DFT results

DFT-PBEsol predicts that D022 TaAl3 (space group I4/mmm) has a volume of 15.6 Å³ per atom. When it is measured, the volume is 15.75 Å³/atom (293 K, diffraction).
DFT (r2SCAN) predicts that the gadolinium silver silicide GdAg2Si2 (space group I4/mmm) has a volume of 18.6 Å³ per atom.
MACE-MPA-0 (machine-learned potential) predicts that TiFeCoGa (space group F-43m) has a volume of 12.3 Å³ per atom.
DFT-PBEsol predicts that LuIr (space group P63/mmc) has a volume of 21.1 Å³ per atom. In the lab, LuIr (Pm-3m) shows a volume of 18.46 Å³/atom (diffraction).
r²SCAN+rVV10 predicts that MnCuSe2 (space group P-4m2) has a volume of 21.1 Å³ per atom.
DFT (r2SCAN) predicts that the strontium tin nitride SrSnN2 (space group R-3m) has a volume of 14.4 Å³ per atom.
DFT (r2SCAN) predicts that the lead bismuth indium sulfide Pb2BiInS5 (space group Cmc2_1) has a volume of 25.4 Å³ per atom.
r²SCAN+rVV10 predicts that the rubidium magnesium plutonium chloride RbMg2PuCl8 (space group P-1) has a volume of 28.2 Å³ per atom.
DFT (r2SCAN) predicts that PbCrO4 (space group P21/c) has a volume of 14.7 Å³ per atom. Experiment gives it a volume of 14.67 Å³/atom (diffraction).
DFT (r2SCAN) predicts that the hafnium titanium oxide HfTi2O6 (space group C2/m) has a volume of 11.5 Å³ per atom.
SevenNet-l3i5 (machine-learned potential) gives InB3N4 (space group Cm) (-0.5% biaxial strain in the (001) plane) a volume of 9.1 Å³ per atom.
DFT (r2SCAN) gives Ga4AlP2As3 (space group R3m) a volume of 21.8 Å³ per atom.
DFT (r2SCAN) gives ordered Sn0.8Ge0.2Se (space group I4) a volume of 26.7 Å³ per atom.
HSEsol gives Cu15O12(AsO4)2 (space group P-1) a volume of 10.5 Å³ per atom.
r²SCAN+rVV10 gives the rubidium lanthanum promethium selenide Rb3La2PmSe6 (space group C2/m) a volume of 33.0 Å³ per atom.
DFT (r2SCAN) gives CsSiTe3 (space group Cc) a volume of 40.4 Å³ per atom.
DFT (r2SCAN) gives LiAg2AsO4 (space group I-4) a volume of 13.2 Å³ per atom.
hybrid DFT (HSE06) predicts that ordered PbSe0.8Te0.2 (space group C2/m) (-0.75% uniaxial deformation along [001]) has a volume of 30.3 Å³ per atom.
optPBE-vdW predicts that the zirconium titanium molybdenum nitride ZrTi4MoN6 (space group P3m1) has a volume of 10.2 Å³ per atom.
BEEF-vdW predicts that GaSb3N3As (space group P3m1) has a volume of 20.6 Å³ per atom.
PET-OMAD-S+D3(BJ) (machine-learned potential) gives ZrSeS4 (space group P2/m) a volume of 20.0 Å³ per atom.
DFT (r2SCAN) gives the sodium neptunium sulfide NaNpS2 (space group R-3m) a volume of 24.2 Å³ per atom.
optB88-vdW predicts that beta-SeO2 ((001) in-plane biaxial strain of +1.6%) has a volume of 14.5 Å³ per atom. Experimentally, unstrained SeO2 (P42/mbc) has a volume of 14.65 Å³/atom (173 K, diffraction).
DFT-PBEsol gives the Ti-Nb-Zn compound TiNbZn4 (space group F-43m) a volume of 14.4 Å³ per atom.